DFT (PBEsol) gives mercury telluride (HgTe) [Pmmn] a softest optical mode frequency at q = 0 (negative if unstable) of 14.21 1/cm.
DFT (r2SCAN) gives barium rhodium gallium arsenide (BaRh2GaAs) [I4mm] ((100) plane strained biaxially by +0.5%) a softest optical mode frequency at q = 0 (negative if unstable) of 86.74 1/cm.
DFT (PBEsol) predicts that SrCa5P3At3 [Cm] (at 1.5 GPa) has a softest optical mode frequency at q = 0 (negative if unstable) of 54.70 1/cm, an ε∞ (isotropic average) of 6.811 and a n_avg (long-wavelength limit, mean over directions) of 2.610.
BEEF-vdW predicts that the Hf-Nb compound HfNb [Fd-3m] has a softest optical mode frequency at q = 0 (negative if unstable) of 53.30 1/cm.
DFT (PBEsol) predicts that yttrium iron gallium carbide (YFe2Ga2C) [P4/mmm] ((001) plane strained biaxially by +3%) has a softest optical mode frequency at q = 0 (negative if unstable) of 131.7 1/cm.
DFT (PBEsol) gives In3Al2P2As3 [Imm2] a softest optical mode frequency at q = 0 (negative if unstable) of 44.31 1/cm.
hybrid DFT (HSE06) predicts that AgInSTe [Cc] has a softest optical mode frequency at q = 0 (negative if unstable) of 34.59 1/cm.
DFT (PBEsol) predicts that strontium cadmium oxide (Sr2CdO3) [I4/mmm] (remark: doubtful) has a softest optical mode frequency at q = 0 (negative if unstable) of 34.47 1/cm.
rVV10 predicts that h-BN [P63/mmc] (+1.5% uniaxial strain along [1-100]) has a softest optical mode frequency at q = 0 (negative if unstable) of 46.30 1/cm, an average κL at 300 K of 290.9 W/(m·K), a lattice thermal conductivity perpendicular to the c axis at 300 K of 432.6 W/(m·K) and a mean phonon thermal conductivity κph at 300 K, excluding phonon-isotope scattering of 341.3 W/(m·K). In experiments on unstrained BN (h-BN, P63/mmc), the thermal conductivity is 390 W/(m K) (in the basal plane, 298 K). In experiments on unstrained BN (α (hexagonal), P63/mmc), the thermal conductivity is 20 W/(m K) (ceramic).
SevenNet-0 (machine-learned potential) predicts that NiPtF6 [R-3] (-0.75% biaxial strain in the (10-10) plane) has a softest optical mode frequency at q = 0 (negative if unstable) of 130.1 1/cm.
DFT (PBEsol) predicts that ordered Cs0.5Rb0.5Te [Pmc2_1] ((001) plane strained biaxially by +1%) has a softest optical mode frequency at q = 0 (negative if unstable) of 21.49 1/cm.
PET-OMat-S (machine-learned potential) predicts that AlNb4Mo5 [P4/mmm] has a softest optical mode frequency at q = 0 (negative if unstable) of 44.95 1/cm.
MACE-MPA-0+D3(BJ) (machine-learned potential) gives Cd3ZnS3Te [Pm] (-0.5% biaxial strain in the (010) plane) a softest optical mode frequency at q = 0 (negative if unstable) of 36.02 1/cm.
SevenNet-l3i5 (machine-learned potential) predicts that AgBiOTe [P4/nmm] ([001], [110] shear strain component = +2.25%) has a softest optical mode frequency at q = 0 (negative if unstable) of 20.85 1/cm.
DFT (PBEsol) predicts that RuPt2 [Immm] has a softest optical mode frequency at q = 0 (negative if unstable) of 108.7 1/cm.
MACE-MPA-0 (machine-learned potential) gives TaVSn [Imma] a softest optical mode frequency at q = 0 (negative if unstable) of -54.61 1/cm.
hybrid DFT (HSE06) gives sodium lithium gallium telluride (NaLiGa2Te4) [I-4] a softest optical mode frequency at q = 0 (negative if unstable) of 41.73 1/cm.
hybrid DFT (HSE06) gives the Nb-Ni compound Nb2Ni [I4/mcm] ((100) plane strained biaxially by +0.8%) a softest optical mode frequency at q = 0 (negative if unstable) of 18.20 1/cm.
SevenNet-0 (machine-learned potential) predicts that the Ti-Ta-Al compound TiTaAl2 [Cmmm] has a softest optical mode frequency at q = 0 (negative if unstable) of 82.32 1/cm.
MACE-MPA-0 (machine-learned potential) gives MgB2SiO6 [R-3] a softest optical mode frequency at q = 0 (negative if unstable) of 267.3 1/cm.
DFT (PBEsol) predicts that MgB2C2 [Pnnm] ([010], [001] shear strain component = +5.4%) has a softest optical mode frequency at q = 0 (negative if unstable) of 144.2 1/cm, an ε∞ (isotropic average) of 8.799 and a n_avg (long-wavelength limit, mean over directions) of 2.966.
r2SCAN+rVV10 predicts that HfW2S2Se4 [P3m1] has a softest optical mode frequency at q = 0 (negative if unstable) of 20.63 1/cm.
DFT (PBEsol) predicts that CsRbPb2STe2 [Cm] ([001], [010] shear strain component = +3.6%) has a softest optical mode frequency at q = 0 (negative if unstable) of 16.07 1/cm.
DFT (r2SCAN) gives tetragonal MoO2 ([110], [001] shear strain component = +3.6%) a softest optical mode frequency at q = 0 (negative if unstable) of 159.6 1/cm.
PET-MAD-S 1.6 (machine-learned potential) predicts that Sc4Zn3Mg [R-3m] has a softest optical mode frequency at q = 0 (negative if unstable) of 87.42 1/cm.
DFT (r2SCAN) gives the V-Sn compound V2Sn [I4/mmm] a softest optical mode frequency at q = 0 (negative if unstable) of 182.3 1/cm.
DFT (r2SCAN) gives barium indium oxide (Ba2In2O5) [Ima2] ((001) plane strained biaxially by +1%) a softest optical mode frequency at q = 0 (negative if unstable) of 80.90 1/cm, an ε∞ (isotropic average) of 4.176 and a n_avg (long-wavelength limit, mean over directions) of 2.044.
DFT (r2SCAN) predicts that huanzalaite (MgWO4) ((001) plane strained biaxially by +1.6%) has a softest optical mode frequency at q = 0 (negative if unstable) of 92.26 1/cm, an ε∞ (isotropic average) of 4.047 and a n_avg (long-wavelength limit, mean over directions) of 2.012. Experimentally, unstrained MgWO4 (P2/c) has a refractive index of 2.016 (at 1064 nm, middle principal value, prisms).
DFT (r2SCAN) gives chalcostibite CuSbS2 ((001) plane strained biaxially by -1.6%) a softest optical mode frequency at q = 0 (negative if unstable) of 34.58 1/cm.
DFT (PBEsol) predicts that magnesium cadmium sulfide (MgCd2S3) [P3m1] ((0001) plane strained biaxially by +1.2%) has a softest optical mode frequency at q = 0 (negative if unstable) of 40.90 1/cm, an average κL at 300 K of 10.67 W/(m·K), a lattice thermal conductivity perpendicular to the c axis at 300 K of 11.89 W/(m·K), a phonon thermal conductivity along the c-axis at 300 K of 8.244 W/(m·K) and a mean phonon thermal conductivity κph at 300 K, excluding phonon-isotope scattering of 11.03 W/(m·K).
DFT (r2SCAN) predicts that magnesium oxide (MgO) [P4_2/mnm] (-1.5% [110] uniaxial strain) (remark: doubtful: differences from other cells or methods may come from unequal k-meshes, smearings or other settings) has a softest optical mode frequency at q = 0 (negative if unstable) of 110.2 1/cm.
MACE-MPA-0 (machine-learned potential) predicts that delafossite CuInO2 [R-3m] (-1.5% uniaxial strain along [11-20]) has a softest optical mode frequency at q = 0 (negative if unstable) of 111.7 1/cm.